First-principles data

* AlB2-type HfB2 (space group P6/mmm), at 2.5 GPa: PET-OMAD-S (machine-learned potential) lowest optical-branch frequency at the BZ center (negative for an imaginary mode) 422.8 cm-1, mean linear expansion coefficient α at 300 K 5.363 ×10⁻⁶ K⁻¹, α⊥c(300 K) 3.392 ×10⁻⁶ K⁻¹, αc at 300 K 9.305 ×10⁻⁶ K⁻¹, Gruneisen gamma at 300 K 1.296, constant-pressure heat capacity at 300 K 50.19 J/(mol K); vs measured: HfB2 (P6/mmm) at ambient pressure: linear thermal expansion coefficient = 5.7 10⁻⁶/K, linear thermal expansion coefficient = 6.39 10⁻⁶/K (polycrystal, in the basal plane, 298 to 1023 K, high-temperature X-ray diffraction), linear thermal expansion coefficient = 6.81 10⁻⁶/K (polycrystal, along c, 298 to 1023 K, high-temperature X-ray diffraction), heat capacity = 49.45 J/(mol K) (298 K)
* tripotassium antimonide (K3Sb) (space group P6_3/mmc, No. 194): PET-OMAD-S (machine-learned potential) lowest optical-branch frequency at the BZ center (negative for an imaginary mode) 35.28 cm-1, mean linear expansion coefficient α at 300 K 42.88 ×10⁻⁶ K⁻¹, α⊥c(300 K) 36.46 ×10⁻⁶ K⁻¹, αc at 300 K 55.70 ×10⁻⁶ K⁻¹, Gruneisen gamma at 300 K 1.607, constant-pressure heat capacity at 300 K 104.40 J/(mol K)
* In2GaN3 (space group P-3m1, No. 164): DFT (PBEsol) lowest optical-branch frequency at the BZ center (negative for an imaginary mode) 105.4 cm-1, mean linear expansion coefficient α at 300 K 14.19 ×10⁻⁶ K⁻¹, α⊥c(300 K) 15.02 ×10⁻⁶ K⁻¹, αc at 300 K 12.53 ×10⁻⁶ K⁻¹, Gruneisen gamma at 300 K 2.681, constant-pressure heat capacity at 300 K 130.62 J/(mol K)
* TaP (space group I41md): DFT (PBEsol) lowest optical-branch frequency at the BZ center (negative for an imaginary mode) 144.5 cm-1, mean linear expansion coefficient α at 300 K 5.031 ×10⁻⁶ K⁻¹, Gruneisen gamma at 300 K 1.423, constant-pressure heat capacity at 300 K 43.30 J/(mol K), standard entropy at 298.15 K 48.04 J/(mol K)
* Cu3Ni (space group P-6m2, No. 187): DFT (PBEsol) lowest optical-branch frequency at the BZ center (negative for an imaginary mode) 80.82 cm-1, mean linear expansion coefficient α at 300 K 13.10 ×10⁻⁶ K⁻¹, α⊥c(300 K) 12.52 ×10⁻⁶ K⁻¹, αc at 300 K 14.26 ×10⁻⁶ K⁻¹, Gruneisen gamma at 300 K 2.003, constant-pressure heat capacity at 300 K 96.76 J/(mol K)
* ZrCO4 (space group I4_1/amd, No. 141): PET-OMAD-S (machine-learned potential) lowest optical-branch frequency at the BZ center (negative for an imaginary mode) 124.1 cm-1, mean linear expansion coefficient α at 300 K 4.641 ×10⁻⁶ K⁻¹, α⊥c(300 K) 6.005 ×10⁻⁶ K⁻¹, αc at 300 K 1.912 ×10⁻⁶ K⁻¹, Gruneisen gamma at 300 K 1.055, constant-pressure heat capacity at 300 K 90.18 J/(mol K)
* tungsten monophosphide (WP) (space group I4_1md, No. 109): DFT (PBEsol) lowest optical-branch frequency at the BZ center (negative for an imaginary mode) 116.5 cm-1, mean linear expansion coefficient α at 300 K 5.263 ×10⁻⁶ K⁻¹, Gruneisen gamma at 300 K 1.615, constant-pressure heat capacity at 300 K 44.04 J/(mol K), standard entropy at 298.15 K 50.82 J/(mol K)
* GaBP2 (space group P3m1, No. 156): PET-OMAD-S (machine-learned potential) lowest optical-branch frequency at the BZ center (negative for an imaginary mode) 110.0 cm-1, mean linear expansion coefficient α at 300 K 2.175 ×10⁻⁶ K⁻¹, α⊥c(300 K) -1.038 ×10⁻⁶ K⁻¹, αc at 300 K 8.601 ×10⁻⁶ K⁻¹, Gruneisen gamma at 300 K 0.334, constant-pressure heat capacity at 300 K 77.40 J/(mol K)
* cobalt monoboride (CoB) (space group Pnma, No. 62): PET-OMAD-S (machine-learned potential) lowest optical-branch frequency at the BZ center (negative for an imaginary mode) 209.4 cm-1, mean linear expansion coefficient α at 300 K 6.465 ×10⁻⁶ K⁻¹, Gruneisen gamma at 300 K 1.579, constant-pressure heat capacity at 300 K 35.66 J/(mol K), standard entropy at 298.15 K 29.16 J/(mol K); vs measured: heat capacity = 34.6 J/(mol K) (B27, 298 K), standard entropy = 30.5 J/(mol K) (B27, 298 K)
* YAl2 (space group Fd-3m): DFT (PBEsol) lowest optical-branch frequency at the BZ center (negative for an imaginary mode) 159.1 cm-1, mean linear expansion coefficient α at 300 K 11.30 ×10⁻⁶ K⁻¹, Gruneisen gamma at 300 K 1.470, constant-pressure heat capacity at 300 K 70.68 J/(mol K), standard entropy at 298.15 K 84.33 J/(mol K)
* MoSTe (space group F-43m, No. 216): PET-OMAD-S (machine-learned potential) lowest optical-branch frequency at the BZ center (negative for an imaginary mode) 69.78 cm-1, mean linear expansion coefficient α at 300 K 3.924 ×10⁻⁶ K⁻¹, Gruneisen gamma at 300 K 0.426, constant-pressure heat capacity at 300 K 68.25 J/(mol K), standard entropy at 298.15 K 97.86 J/(mol K)
* breithauptite (nickel monoantimonide) (NiSb): PET-OMAD-S (machine-learned potential) lowest optical-branch frequency at the BZ center (negative for an imaginary mode) 141.3 cm-1, mean linear expansion coefficient α at 300 K 16.06 ×10⁻⁶ K⁻¹, α⊥c(300 K) 14.70 ×10⁻⁶ K⁻¹, αc at 300 K 18.78 ×10⁻⁶ K⁻¹, Gruneisen gamma at 300 K 2.341, constant-pressure heat capacity at 300 K 49.14 J/(mol K); vs measured: heat capacity = 49.7 J/(mol K) (B8, 298 K)
* fluorite-type platinum dialuminide (PtAl2): DFT (PBE) lowest optical-branch frequency at the BZ center (negative for an imaginary mode) 229.1 cm-1, mean linear expansion coefficient α at 300 K 8.903 ×10⁻⁶ K⁻¹, Gruneisen gamma at 300 K 1.588, constant-pressure heat capacity at 300 K 70.11 J/(mol K), standard entropy at 298.15 K 90.45 J/(mol K)
* LaIn3 (space group Pm-3m, No. 221): DFT (PBEsol) lowest optical-branch frequency at the BZ center (negative for an imaginary mode) 74.26 cm-1, mean linear expansion coefficient α at 300 K 16.86 ×10⁻⁶ K⁻¹, Gruneisen gamma at 300 K 1.879, constant-pressure heat capacity at 300 K 102.16 J/(mol K), standard entropy at 298.15 K 187.24 J/(mol K)
* AlB2-type yttrium diboride (YB2) (space group P6/mmm, No. 191), at 12 GPa: PET-OMAD-S (machine-learned potential) lowest optical-branch frequency at the BZ center (negative for an imaginary mode) 375.2 cm-1, mean linear expansion coefficient α at 300 K 6.984 ×10⁻⁶ K⁻¹, α⊥c(300 K) 3.913 ×10⁻⁶ K⁻¹, αc at 300 K 13.13 ×10⁻⁶ K⁻¹, Gruneisen gamma at 300 K 1.595, constant-pressure heat capacity at 300 K 51.72 J/(mol K); vs measured: YB2 (AlB2 type, P6/mmm) at ambient pressure: linear thermal expansion coefficient = 8.5 10⁻⁶/K (along c, 293 to 873 K); YB2 (P6/mmm) at ambient pressure: linear thermal expansion coefficient = 9.4 10⁻⁶/K (in the basal plane, 300 to 900 K)
* wurtzite magnesium telluride (MgTe) (space group P6_3mc, No. 186): PET-OMAD-S (machine-learned potential) lowest optical-branch frequency at the BZ center (negative for an imaginary mode) 35.44 cm-1, mean linear expansion coefficient α at 300 K 1.057 ×10⁻⁶ K⁻¹, α⊥c(300 K) 0.931 ×10⁻⁶ K⁻¹, αc at 300 K 1.309 ×10⁻⁶ K⁻¹, Gruneisen gamma at 300 K 0.098, constant-pressure heat capacity at 300 K 47.00 J/(mol K)
* Ag3Sn (space group Pm-3m, No. 221): PET-OMAD-S (machine-learned potential) lowest optical-branch frequency at the BZ center (negative for an imaginary mode) 92.48 cm-1, mean linear expansion coefficient α at 300 K 17.94 ×10⁻⁶ K⁻¹, Gruneisen gamma at 300 K 2.629, constant-pressure heat capacity at 300 K 102.00 J/(mol K), standard entropy at 298.15 K 187.00 J/(mol K); vs measured: Ag3Sn (Pmmn): linear thermal expansion coefficient = 22.2 10⁻⁶/K (289 to 509 K), standard entropy = 187.5 J/(mol K) (298.15 K, solid-state EMF at 327-427 K)
* Zn3STe2 (space group I-4m2): DFT (PBEsol) lowest optical-branch frequency at the BZ center (negative for an imaginary mode) 51.66 cm-1, mean linear expansion coefficient α at 300 K 8.150 ×10⁻⁶ K⁻¹, Gruneisen gamma at 300 K 0.888, constant-pressure heat capacity at 300 K 142.92 J/(mol K), standard entropy at 298.15 K 225.36 J/(mol K)
* RbYS2 (space group R-3m, No. 166): PET-OMAD-S (machine-learned potential) lowest optical-branch frequency at the BZ center (negative for an imaginary mode) 75.60 cm-1, mean linear expansion coefficient α at 300 K 16.93 ×10⁻⁶ K⁻¹, α⊥c(300 K) 14.20 ×10⁻⁶ K⁻¹, αc at 300 K 22.40 ×10⁻⁶ K⁻¹, Gruneisen gamma at 300 K 1.523, constant-pressure heat capacity at 300 K 96.32 J/(mol K)
* alpha-titanium (Ti) (space group P6_3/mmc, No. 194), at 15 GPa: PET-OMAD-S (machine-learned potential) lowest optical-branch frequency at the BZ center (negative for an imaginary mode) 79.82 cm-1, mean linear expansion coefficient α at 300 K 5.474 ×10⁻⁶ K⁻¹, Gruneisen gamma at 300 K 1.005, constant-pressure heat capacity at 300 K 22.92 J/(mol K), standard entropy at 298.15 K 28.35 J/(mol K); vs measured: Ti (P63/mmc) at ambient pressure: Grüneisen parameter = 1.18 (at normal volume (V/V0 = 1)), heat capacity = 25 J/(mol K) (298.15 K, evaluated compilation), standard entropy = 30.72 J/(mol K) (298 K); Ti (α, hcp, P63/mmc) at ambient pressure: linear thermal expansion coefficient = 8.2 10⁻⁶/K (polycrystal, 293 to 573 K)
* epsilon-cobalt monosilicide (CoSi): PET-OMAD-S (machine-learned potential) lowest optical-branch frequency at the BZ center (negative for an imaginary mode) 186.4 cm-1, mean linear expansion coefficient α at 300 K 8.816 ×10⁻⁶ K⁻¹, Gruneisen gamma at 300 K 1.791, constant-pressure heat capacity at 300 K 43.00 J/(mol K), standard entropy at 298.15 K 41.20 J/(mol K); vs measured: linear thermal expansion coefficient = 9.8 10⁻⁶/K (300 K, dilatometry), heat capacity = 44.335 J/(mol K) (298.15 K), standard entropy = 10.2 cal/(mol K) (298 K)
* cooperite (platinous sulfide) (PtS), at 7.5 GPa: PET-OMAD-S (machine-learned potential) lowest optical-branch frequency at the BZ center (negative for an imaginary mode) 108.2 cm-1, mean linear expansion coefficient α at 300 K 5.578 ×10⁻⁶ K⁻¹, α⊥c(300 K) 12.11 ×10⁻⁶ K⁻¹, αc at 300 K -7.482 ×10⁻⁶ K⁻¹, Gruneisen gamma at 300 K 1.222, constant-pressure heat capacity at 300 K 43.00 J/(mol K); vs measured: PtS (P42/mmc) at ambient pressure: heat capacity = 43.4 J/(mol K) (298.15 K, evaluated table of thermochemical data)
* L12 TiPd3: PET-OMAD-S (machine-learned potential) lowest optical-branch frequency at the BZ center (negative for an imaginary mode) 139.4 cm-1, mean linear expansion coefficient α at 300 K 12.39 ×10⁻⁶ K⁻¹, Gruneisen gamma at 300 K 2.574, constant-pressure heat capacity at 300 K 97.56 J/(mol K), standard entropy at 298.15 K 134.36 J/(mol K)
* K2Te (space group Fm-3m): PET-OMAD-S (machine-learned potential) lowest optical-branch frequency at the BZ center (negative for an imaginary mode) 103.2 cm-1, mean linear expansion coefficient α at 300 K 24.07 ×10⁻⁶ K⁻¹, Gruneisen gamma at 300 K 1.048, constant-pressure heat capacity at 300 K 75.30 J/(mol K), standard entropy at 298.15 K 145.65 J/(mol K)